First-principles data

Formula & Space group & Case & expt. & Functional & Remark & Result \\
\hline
trigonal LiAcBiH & P3m1, no. 156 & - & - & HSE06 & - & theoretical band gap 1.75 eV \\
Eu2BN2Br & R-3m & - & - & PBEsol+U & - & electronic permittivity 4.24; ionic permittivity 4.47; refractive index 2.06; birefringence 0.074; reflectance below the gap 0.120; electronic polarisability 15.4 Å³ per formula unit \\
monoclinic Rb2AlNp3O12 & C2/m, no. 12 & 237Np Mössbauer spectrum & - & r2SCAN & - & mean isomer shift against NpAl2 -68 mm/s \\
orthorhombic Ca2Ga2O5 (010) surface & Ima2, no. 46 & terminated by a half layer of O over O, from the bulk band edges & - & r2SCAN & - & surface ionization energy 6.52 eV \\
tetragonal Y2Rh5InAl2 & P4/mbm, no. 127 & - & - & r2SCAN & - & electrons per atom (filled shells, In 5p) 2.1; band centre from the Fermi level (filled shells, In 5p) -2.80 eV; electrons per atom (filled shells, Al 3p) 2.0; band centre from the Fermi level (filled shells, Al 3p) -3.27 eV \\
tetragonal ordered Ge0.5Si0.5S2 & I-4, no. 82 & - & - & r2SCAN & - & shear modulus 19 GPa; Young's modulus 46 GPa \\
Heusler Ru2TiGa & - & - & - & r2SCAN & - & states at the Fermi level per eV per atom of its element (Ru 4d) 1.03; states at the Fermi level per eV per atom of its element (Ti 3d) 0.47; states at the Fermi level per eV per atom of its element (Ga 4s) 0.065; states at the Fermi level per eV per atom of its element (Ga 4p) 0.40 \\
orthorhombic Y6RhTe2 (001) surface & Pnma, no. 62 & terminated by Te over Y and Y & - & r²SCAN+rVV10 & - & surface energy 1.00 J/m2 \\
Ag8In2Sn & C2/m & - & - & r2SCAN & - & states at the Fermi level per eV per atom of its element (Ag 4d) 0.045; states at the Fermi level per eV per atom of its element (In 5s) 0.092; states at the Fermi level per eV per atom of its element (In 5p) 0.45; states at the Fermi level per eV per atom of its element (Sn 5s) 0.077; states at the Fermi level per eV per atom of its element (Sn 5p) 0.57 \\
tetragonal MnCo5Ga2 & I4/mmm, no. 139 & - & - & r2SCAN & - & bulk modulus 190 GPa \\
amorphous arsenic-tellurium (24 at.% As and 76 at.% Te) & - & - & - & r²SCAN+rVV10 & - & density 5.53 g/cm³ \\
monoclinic NaCd2ScCl8 & P2/m, no. 10 & - & - & r²SCAN+rVV10 & - & electrons per atom (filled shells, Cd 4d) 10; band centre from the valence band top (filled shells, Cd 4d) -6.48 eV; electrons per atom (filled shells, Sc 3d) 1.5; electrons per atom (filled shells, Cl 3p) 5.6; band centre from the valence band top (filled shells, Cl 3p) -1.38 eV \\
HfCoAs & Pnma & - & - & r2SCAN & - & bulk modulus 194 GPa \\
tetragonal Na4OBr2 & I4/mmm, no. 139 & - & - & r2SCAN & - & rms displacement along one axis at 0 K (Na) 0.076 Å; rms displacement along one axis at 0 K (O) 0.061 Å; rms displacement along one axis at 0 K (Br) 0.055 Å \\
triclinic dipotassium sodium citrate (010) surface & P-1, no. 2 & terminated by K over 2 O, from the bulk band edges & - & HSE06 & - & surface electron affinity -0.51 eV \\
orthorhombic lanthanum scandium oxide & - & - & band gap = 6.0 eV (onset of optical conductivity) & rVV10 & - & theoretical band gap 3.87 eV \\
Sr2Au3InSn4 & P-4m2 & - & - & r2SCAN & - & nearest neighbours (Au–Sn) 2.67 Å; nearest neighbours (In–Sn) 2.87 Å; nearest neighbours (Sr–Au) 3.53 Å \\
C26H24Br2CuN4O8 & P-1 & - & - & r²SCAN+rVV10 & - & volume 10.3 Å³/atom \\
orthorhombic Na3Ba2SrBiSb2 & Amm2, no. 38 & 121Sb Mössbauer spectrum & - & r²SCAN+rVV10 & - & isomer shift against InSb (Sb) 1.31 mm/s; quadrupole coupling (Sb) -1.35 mm/s; field gradient Vzz (Sb) 3.09 ×10²¹ V/m²; field gradient's asymmetry (Sb) 0.96 \\
fcc Ni(111)/hexagonal InGaO3(0001) & - & - & - & r²SCAN+rVV10 & this method failed a lab check: work of separation & work of separation 1.30 J/m² \\
rhombohedral Cd5SSe3Te & R3m, no. 160 & - & - & r²SCAN+rVV10 & doubtful: it includes the strain energy of another functional's geometry & energy of formation -0.68 eV/atom \\
monoclinic Zr4Fe2In5 & P2/m, no. 10 & - & - & r2SCAN & - & shear modulus 55.3 GPa; Young's modulus 139 GPa; Poisson ratio 0.25; density 7.71 g/cm³; hydrostatic bulk modulus 93.8 GPa; universal anisotropy index 0.27 \\
Fe4CoAs4 & I4/m & - & - & MACE-MPA-0 (machine-learned potential) & - & elastic constant C44 62.56 GPa; Poisson's ratio (Hill average) 0.260; longitudinal speed of sound in a polycrystal 4.125 km/s; transverse speed of sound in a polycrystal 2.348 km/s; elastic Debye temperature 321.3 K \\
orthorhombic NiCoF4 & Cmmm, no. 65 & - & - & r²SCAN+U shifted to the HSE06 gap & - & refractive index at 589 nm (along a) 1.56; refractive index at 589 nm (along b) 1.56; refractive index at 589 nm (along c) 1.58 \\
monoclinic Sn6S2PoTe3 & C2/m, no. 12 & uniaxial strain ∥ [010]: +2.25% & - & SOGGA & - & volume 28.4 Å³/atom \\
titanite-type CaGe2O5 & C2/c, no. 15 & - & - & r2SCAN & - & highest polar longitudinal frequency 852 cm-1 \\
Nb5S8 & P312 & (0001) surface & - & r²SCAN+rVV10 & - & work function 6.18 eV \\
monoclinic Pd8Cu2Te & C2/m, no. 12 & - & - & r2SCAN & - & elastic constant (C11) 245 GPa; elastic constant (C12) 136 GPa; elastic constant (C13) 117 GPa; elastic constant (C22) 203 GPa; elastic constant (C23) 145 GPa; elastic constant (C33) 238 GPa \\
monoclinic C4H12O3Si & P2_1/c, no. 14 & - & - & HSE06 & - & theoretical least direct gap 6.69 eV; theoretical band gap with spin-orbit coupling 6.66 eV \\
Ta3NbW4 & Pmmm & - & - & r2SCAN & - & elastic constant (C44) 91.5 GPa; elastic constant (C55) 63.0 GPa; elastic constant (C66) 61.9 GPa \\
tetragonal MgNiRh4Ga2 & P4/mmm, no. 123 & - & - & r2SCAN & - & site moments (Ni) 1.16 μB; site moments (Rh) 0.34 μB \\
orthorhombic Sr2Pt2GaAl & Ibam, no. 72 & - & - & r2SCAN & - & permittivity at 633 nm (ε1) -1.6; permittivity at 633 nm (ε2) 10 \\